DFT results

compound  space group  system  theory  remark  result  observed
orthorhombic MgCdZn2Se4  No. 38  -  r2SCAN meta-GGA  -  lowest optical phonon at the zone centre (negative if imaginary) 43.36 cm⁻¹; mean electronic relative permittivity 5.829; long-wavelength refractive index (mean over directions) 2.414  -
cubic La6MgTe8  No. 225  -  r²SCAN+rVV10  -  plasma frequency 3.43 eV; rms Fermi velocity 6.62 ×10⁵ m/s; resistivity times mean free path 28.2 ×10⁻¹⁶ Ω m²  -
YPd4Ga2  P42/mnm  -  r2SCAN meta-GGA  -  resistivity times mean free path along worst axis 21.8 ×10⁻¹⁶ Ω m²  -
triclinic trichlorobiphenyl  No. 2  -  r²SCAN+rVV10 shifted to the HSE06 gap  -  refractive index at 589 nm (at 12° from a) 1.64; refractive index at 589 nm (nearly perpendicular to the ab plane) 1.98; refractive index at 589 nm (at 21° from b) 2.16  -
Zr2Pd on Si(001)  -  -  r2SCAN meta-GGA  -  interface energy -0.61 J/m²  -
orthorhombic strontium metatantalate  No. 62  r2SCAN-optimized structure  DD-r²SCANH with spin-orbit coupling  -  calculated band gap 5.70 eV  band gap 4.4 eV (powder, diffuse-reflection absorption spectroscopy)
Cs2PtF4Cl2  I4/mmm  -  DFT (PBEsol)  -  lowest optical phonon at the zone centre (negative if imaginary) 26.51 cm⁻¹; mean electronic relative permittivity 2.794; long-wavelength refractive index (mean over directions) 1.671; birefringence (extraordinary less ordinary index) 0.137  -
orthorhombic MgB2C2  No. 64  300 K  r2SCAN meta-GGA  -  median free path (heat carriers) 20 nm; median speed (heat carriers) 7.4 km/s; median lifetime (heat carriers) 3.2 ps  -
trigonal InGeO3  No. 162  V_{In}  r²SCAN with HSE06 band edges  further charges may be stable  unpaired electrons (charge 0) 1; unpaired electrons (charge -1) 0.00; unpaired electrons (charge -3) 0.00  -
orthorhombic Y3Si2O8Cl  No. 62  -  r2SCAN meta-GGA  -  energy above hull 0.0 meV/atom; cohesive energy 6.77 eV/atom; density 4.29 g/cm³  -
orthorhombic YAu6In  No. 25  -  r2SCAN meta-GGA  -  nearest neighbours (Au–Au) 2.84 Å; nearest neighbours (Au–In) 2.94 Å; nearest neighbours (Y–Au) 2.94 Å  -
trigonal ZnIrF6  No. 163  -  r2SCAN meta-GGA  -  bulk modulus 49 GPa  -